[DFT-r2SCAN] MgTa5Ru6 [Immm]: cell volume per atom = 15.5 Å³/atom
[r2SCAN+D3] RbCoF3 [Pm-3m]: cell volume per atom = 13.8 Å³/atom
[r2SCAN+rVV10] PbLu2S4 [Pnma]: cell volume per atom = 23.2 Å³/atom
[DFT-r2SCAN] VFe [P21/m] (remark: not the ground state; doubtful): cell volume per atom = 12.4 Å³/atom [experiment: VFe (Pm-3m): volume 12.32 Å³/atom (diffraction)]
[r2SCAN+U] Rb2Ni(SeO4)2·6H2O [P21/c]: cell volume per atom = 11.5 Å³/atom [experiment: volume 11.56 Å³/atom (293 K, diffraction)]
[DFT-r2SCAN] Ca3SiO [No. 74]: cell volume per atom = 20.8 Å³/atom [experiment: Ca3SiO (Pnma): volume 20.98 Å³/atom (diffraction)]
[DFT-HSE06] LiPdSc2 [No. 71]: cell volume per atom = 18.4 Å³/atom
[DFT-PBEsol] Al2NiCe [No. 63]: cell volume per atom = 17.9 Å³/atom